## LaTiTaNbO8 [P2]
MACE-MPA-0 (machine-learned potential) results
lowest optical phonon at the zone centre (negative if imaginary): -54.59 cm⁻¹

## Cu3Au-type TiIr3
WC results
density of states within about 0.2 eV of the Fermi level: 0.679 states/eV per atom
mean Fermi velocity: 4.879 10⁵ m/s

## triclinic FeB2O4 [P-1]
r2SCAN+U results
bulk modulus: 177 GPa

## monoclinic Fe2O(PO4) [C2/c]
r2SCAN+U results
largest atomic moment: 3.93 μB
magnetisation: 0.00 T
lead of parallel spins over the best other order: -57 meV per magnetic atom
lab value: Fe2O(PO4) (Pnma): ordered moment 4.22 μB (for Fe, the larger of two iron sites, at 12.1 K)

## ScGeF5 [Ama2]
r2SCAN+rVV10 results
magnetic moment: 0.00 μB per atom

## B2 YIr [Pm-3m]
DFT-r2SCAN results
formation energy: -0.88 eV per atom
lab value: formation enthalpy -132 kJ/mol, or -0.683 eV/atom (powder, direct synthesis calorimetry at 1473 K)

## tetragonal Ti2Mo2CN [I-4m2]
DFT-r2SCAN results
resistivity times mean free path, ρλ (in the basal plane): 10.78 10⁻¹⁶ Ω m²
resistivity times mean free path, ρλ (along c): 11.85 10⁻¹⁶ Ω m²
Poisson's ratio (Hill average): 0.318
longitudinal speed of sound in a polycrystal: 6.649 km/s
transverse speed of sound in a polycrystal: 3.436 km/s
elastic Debye temperature: 491.6 K

## GdPd8Bi [P4/m]
DFT-r2SCAN results
volume: 16.9 Å³ per atom

## trigonal HfMoCO [P3m1]
DFT-r2SCAN results
resistivity from phonons at 300 K (in the basal plane): 52.20 μΩ cm
resistivity from phonons at 300 K (along c): 1128 μΩ cm
electrons' mean free path at 300 K: 4.292 nm

## trigonal InAuCuSn [P3m1]
PET-MAD-S 1.6 (machine-learned potential) results
formation energy: -0.11 eV per atom

## monoclinic LiAlB2O5 [C2/c]
DFT-r2SCAN results
formation energy: -2.78 eV per atom

## rhombohedral CaMnO3 (calcium manganate) [R-3c]
r2SCAN+U results
calculated least direct gap: 1.51 eV
lab value: CaMnO3 (Pnma): band gap 1.55 eV (onset of optical conductivity)